Calculated properties

DFT (r2SCAN) run on La₂LiO₆Sb [P2₁/c] finished: low-frequency dielectric constant = 21
a fit to the RPA's screening (on r²SCAN's bands) run on MgSiF6 [Fm-3m] finished: range-separation parameter μ = 1.50 Å⁻¹
r²SCAN+rVV10 run on HgB3O5 [P-1] finished: calculated density = 5.03 g cm⁻³, atomization energy per atom = 5.94 eV per atom
linear response in PBEsol run on AsGe₂Li₃Sc₃ [P6̄2m] finished: λe-ph = 0.77
DFT (PBEsol) run on CdZn [R-3m] finished: calculated band gap Eg = 0.0 eV
DFT (r2SCAN) run on BaO₉Sr₂Ti₃ [P3̄m1] finished: average electron effective mass = 0.62 m0
PBEsol+DMFT at 600 K with a fixed double counting, paramagnetic run on RbMn3Co2In6 [P6/mmm], double counting: fixed, kelvin: 600 finished: DMFT-calculated electronic gap of the paramagnet = 0.0 eV, largest PM-state long-lived site magnetic moment along one axis calculated with DMFT = 3.7 μB, largest instantaneous local magnetic moment along one axis from DMFT = 3.81 μB
DFT (r2SCAN) run on CaIn₂Pt [Cmcm] finished: width of the spectral range with hyperbolic behavior = 0.00 eV, metric chroma (C*) = 6, L* value = 76, a* value = 5, b* color value (+ yellow, − blue) = -3, lowest plasma energy Ep over electric-field directions = 3.92 eV
DFT (r2SCAN) run on DyCo3B2 [P6/mmm] (remark: 4f moments left out) finished: maximum atomic magnetic moment μ_max = 0.60 μB, magnetization = 0.00 T, magnitude of the spin polarisation P at the Fermi energy = 0.0 %, ferromagnetic stabilization energy relative to the lowest competing magnetic order = -16 meV per magnetic atom [experiment: saturation moment per atom = 1.573 μB (magnetization at 4.2 K up to 7 T)]
hybrid DFT (HSE06) run on F₃PbTl [R3c] finished: low-frequency dielectric constant = 21
RPBE against the same structure run on cotunnite-type zirconia, compare: structure finished: RPBE energy relative to the lower-energy structure reported for its trial = 147 meV per atom
r²SCAN+D4 run on CdI₃ [Pmmn] finished: lowest plasma energy Ep over electric-field directions = 0.00 eV, plasmonic FOM (−Re ε/Im ε) at 633 nm = 0.00, 633 nm reflectivity = 53 %, integrated solar absorptance A_sol of an optically flat surface = 54 %